Computed values

| Compound | Space group | Case | Method | Remark | Result | experiment |
|---|---|---|---|---|---|---|
| amorphous Hf94Ti6 oxide | - | - | r²SCAN+rVV10 | a learned potential made the glass | harmonic heat capacity (100 K) 0.118 J/(g K); harmonic heat capacity (150 K) 0.175 J/(g K); harmonic heat capacity (200 K) 0.220 J/(g K); harmonic heat capacity (250 K) 0.254 J/(g K); harmonic heat capacity (300 K) 0.279 J/(g K); harmonic heat capacity (400 K) 0.311 J/(g K) | - |
| Y2Au2Al3 | C2/m | - | r2SCAN | - | states at Fermi level with spin-orbit coupling 0.30 per eV per atom | - |
| orthorhombic lead(II) bromide | - | - | PBE | - | volume 42 Å³/atom | volume = 30.34 Å³/atom (diffraction) |
| beta-dipotassium carbonate | C2/c | Ag replacing K (Ag_K), site 4e at 0 0.33 0.25 | r²SCAN with HSE06 band edges | - | emission width at 300 K (hole capture at charge -2) 0.62 eV | - |
| ZrGe₂ (zirconium digermanide) | Fddd | - | r2SCAN | - | bulk modulus 119 GPa | - |
| Zn2In2S5 | R3m | -0.75% biaxial strain in the (11-20) plane | r²SCAN+D3(BJ) | - | volume 22 Å³/atom | unstrained Zn2In2S5 (R3m): volume = 22.00 Å³/atom (diffraction) |
| Br₄InK₃ | I4/mmm | - | PBEsol | - | mean electron effective mass 0.39 m_e | - |
| Sr2Ir3Rh | R-3m | - | OFR2 | - | formation energy -0.3 eV/atom | - |
| HfTi3Se8 | C2/m | at 0.5 GPa | r2SCAN | - | lattice constant a 11.54 Å; lattice constant b 7.249 Å; lattice constant c 6.464 Å; density 5.859 g/cm³; mean distance to the nearest neighbour 2.520 Å; shortest distance from Se to its first shell of neighbours 2.511 Å | - |
| La₄O₄Se₅Ti₂ | Cmc2₁ | - | r2SCAN | - | net magnetic moment 0.0 μB/atom | - |
| Bi₃NbO₅ | P1̄ | - | r²SCAN+rVV10 | - | volume 17 Å³/atom | - |
| Cu₃F₄H₂O₂ | P2₁/c | - | r²SCAN+D3(BJ) | not the ground state | largest spin moment on one atom 0.759 μB | - |
| GeTiY | I4/mmm | - | r2SCAN | - | magnetisation 0.34 T; spin polarisation at Fermi level 42 % | - |
| Ca5MnSe6 | C2/m | - | r²SCAN+rVV10 | - | bulk modulus 56 GPa | - |
| Sr2AuAl | Amm2 | - | r2SCAN | - | electrons per atom (filled shells, Au 5d) 9.7; band centre from the Fermi level (filled shells, Au 5d) -4.92 eV; electrons per atom (filled shells, Al 3p) 3.1; band centre from the Fermi level (filled shells, Al 3p) -1.64 eV | - |
| Cl₉Rb₃W₂(101̄1) surface | P6₃/mmc | Cl termination above Rb, from the bulk band edges | r²SCAN+U+rVV10 | - | surface electron affinity 2.0 eV | - |
| RbMgBi | P4/nmm | - | r²SCAN+rVV10 | - | nearest neighbours (Mg–Bi) 2.99 Å; nearest neighbours (Rb–Bi) 3.75 Å | - |
| a-Sn₀.₃₁Ge₀.₂₈In₀.₂₂Ga₀.₁₉O₁.₇₉₅ | - | - | r²SCAN+rVV10 | a learned potential made the glass | mean Born charge (Ga) 3.03 e; mean Born charge (Ge) 3.54 e; mean Born charge (In) 3.38 e; mean Born charge (O) -1.98 e; mean Born charge (Sn) 4.02 e | - |
| Mg₂Pd₄Sc₃ | P3̄m1 | - | r2SCAN | - | calculated band gap 0.0 eV | - |
| Cl₁₆Ga₄Hg₁₁P₄ | C2/m | - | r²SCAN+rVV10 | - | nearest neighbours (Ga–Cl) 2.15 Å; nearest neighbours (Hg–P) 2.37 Å; nearest neighbours (Hg–Hg) 2.58 Å | - |
| Bi₂IrMnO₈ | Cmmm | - | r²SCAN+U | - | mean Bader charge (Bi) 2.34 e; mean Bader charge (Mn) 1.82 e; mean Bader charge (Ir) 2.03 e; mean Bader charge (O) -1.07 e | - |
| AlCa₆Zn(100) surface | I4/mmm | 10.5 Å film | r2SCAN | - | mean distance to the nearest neighbour 3.283 Å; distance between the film's outermost nuclei 8.079 Å; shortest distance between two atoms 3.063 Å | - |
| R-3m Bi(01-12) on I4/mmm SrO2(001) | - | - | r²SCAN+rVV10 with HSE06 band edges | this method failed a lab check: a barrier's change between two metals on one substrate | electron barrier 2.55 eV; hole barrier 2.15 eV | - |
| CoRh₄V₄ | I4/mmm | - | r2SCAN | - | nearest neighbours (V–Co) 2.58 Å; nearest neighbours (V–Rh) 2.59 Å | - |
| KSe₂Tl₃ | C2/m | - | HSE06 | - | calculated least direct gap 1.57 eV; calculated band gap with spin-orbit coupling 0.74 eV; density 6.50 g/cm³; energy above competing phases 26 meV/atom | - |
| PdGa2Se4 | P42/mnm | - | r²SCAN+rVV10 | - | density 5.76 g/cm³; energy above competing phases 28 meV/atom; cohesive energy 3.62 eV/atom | - |
| F₆InTl | R3̄ | - | r2SCAN | - | density 5.993 g/cm³; mean distance to the nearest neighbour 2.095 Å; lattice constant a 5.241 Å; lattice constant c 15.14 Å; mean distance from the Tl site to its 6 nearest neighbours 2.172 Å | - |
| B₂CaO₆Pu | R3̄ | - | r2SCAN | - | electron density of states mass 17 m_e; effective density of conduction states at 300 K 1.8e+21 per cm³; distance to the next conduction band of its spin 0.49 eV; distance to the conduction bottom of the other spin 1.00 eV; hole mass 9.7 m_e; hole density of states mass 14 m_e | - |
| Al₄CoNi₂Ti | P4/mmm | - | r2SCAN | - | formation energy -0.5 eV/atom | - |
| Be₁₇Mo₂ | P6₃/mmc | - | HSE06 | - | bulk modulus in HSE06 153 GPa; shear modulus in HSE06 165 GPa; Young's modulus in HSE06 365 GPa | - |
| copper (100)/Rb₂PtS₂ (001) interface | - | - | r²SCAN+rVV10 with HSE06 band edges | this method failed a lab check: a barrier's change between two metals on one substrate | electron barrier 1.91 eV; hole barrier 0.495 eV | - |
| CCuMo₂ | P6₃/mmc | on the lattice of Nb2CuC | HSE06 | - | calculated band gap 0.0 eV | - |